Computed values

HSE06 gives the (110) face of tetragonal Ga$_{2}$PSb [I$\bar{4}$2d, #122] (4.1-Å-thick slab) a surface electron affinity of 3.51 eV.

HSE06 gives Cu$_\text{i}$ in amorphous Zr–Al–O (18.2 at.% Zr, 18.2 at.% Al and 63.6 at.% O) (mean across sites) (remark: this method missed its lab check; a learned potential made the glass; often inside a band) a vertical charge transition level above the VBM, charge +2 to +3 of -0.68 eV and a vertical transition level (+2 → +3), depth below the conduction band minimum of 5.84 eV.

PBEsol gives hexagonal BaAg$_{5}$ [P6/mmm, #191] a V/N of 21.7 Å^3/atom. Experiment gives it a volume of 21.94 Å³/atom (diffraction).

r2SCAN+rVV10 shifted to the HSE06 gap predicts that monoclinic C$_{14}$H$_{9}$BrO$_{3}$S [P2$_{1}$, #4] has a calculated absorption edge offset above E$_{g}$ of 0.00 eV, an absorption threshold for vertical transitions at α = 10 μm⁻¹ of 2.76 eV and a direct absorption coefficient at 589 nm of 0.00 per μm.

r2SCAN gives GeSi11C2 [R3m] (-2.4% uniaxial strain along [0001]) a density of electronic states g(E) within roughly 0.4 eV on either side of the Fermi level of 0.068 states/eV per atom, an energy difference ΔE with respect to the unstrained lattice of 7.752 meV atom⁻¹ and a stress along the uniaxial loading direction (positive for tension) of -5.939 GPa.

HSE06 + SOC predicts that GaAsSb (18.75% Sb)/ZnS$_{0.25}$Se$_{0.4375}$Te$_{0.3125}$, coherently strained to (110)-oriented GaAs has a valence band lineup (first layer measured from the second layer) of 0.794 eV, a calculated energy gap of the first layer of 1.042 eV and a calculated energy gap of the second layer of 1.904 eV.

r2SCAN predicts that Lu2BeO4 [Pnma] has a V/N of 12.3 Å^3/atom.

r2SCAN+rVV10 with HSE06 band edges gives P21/m V2O5(001) on P-3m1 Pr2O2S(0001) (remark: 4f levels left out) a valence band lineup (film measured from the substrate) of -2.13 eV and a conduction band lineup (film measured from the substrate) of -3.18 eV.

r2SCAN+rVV10 predicts that orthorhombic AuClF$_{2}$ [Pnna, #52] has a calculated smallest direct band-gap energy E$_{g}$,dir of 2.07 eV and a calculated SOC-corrected band gap of 2.06 eV.

r2SCAN+U gives orthorhombic CuMgRhO$_{4}$ [Imma, #74] an electric field gradient (EFG) V$_{zz}$ at copper nuclei of -14.5 ×10²¹ V/m², an asymmetry parameter η of the Cu EFG tensor of 0.11, an absolute value of the nuclear quadrupole coupling constant of copper of 77.0 MHz, a highest Cu NQR frequency of 38.6 MHz, an electric field gradient (EFG) V$_{zz}$ at magnesium nuclei of 0.23 ×10²¹ V/m² and an asymmetry parameter η of the Mg EFG tensor of 0.09.

r2SCAN+rVV10 gives C6H4N8O3 [C2/c] a mean Bader charge on carbon atoms of 0.82 e, a mean Bader charge on hydrogen atoms of 0.50 e, a mean Bader charge on oxygen atoms of -0.35 e and a mean Bader charge on nitrogen atoms of -0.74 e.

r2SCAN predicts that orthorhombic Ta$_{3}$S$_{2}$ [Aem2, #39] has a DOS(E$_{F}$) of 0.071 per eV per atom.

r2SCAN gives the (100) face of orthorhombic TiCu$_{2}$ [Cmcm, #63] (11.8-Å-thick slab) a surface energy γ of 2.34 J m-2.

r2SCAN+rVV10 gives monoclinic Sb$_{3}$TeCl$_{7}$ [Cm, #8] a nearest-neighbour Sb–Cl distance of 2.42 Å and a nearest-neighbour Sb–Te distance of 2.83 Å.

r2SCAN predicts that cubic WRu$_{2}$Be [Fm$\bar{3}$m, #225] has an electron occupation of the 5d subshell per tungsten atom of 4.5, an occupied W 5d band center relative to the Fermi level of -4.07 eV, an electron occupation of the 4d subshell per ruthenium atom of 7.3 and an occupied Ru 4d band center relative to the Fermi level of -3.25 eV.

v2-sregTM predicts that a (10$\bar{1}$0) slab of Ti$_{6}$Bi$_{2}$P (~12 Å thick, indexed on the ordered crystal's axes) (remark: doubtful: the average over energy may be far from the value at the Fermi level itself, and can even change the other way) has a density of electronic states g(E) within roughly 0.2 eV on either side of the Fermi level of 0.834 states/eV per atom.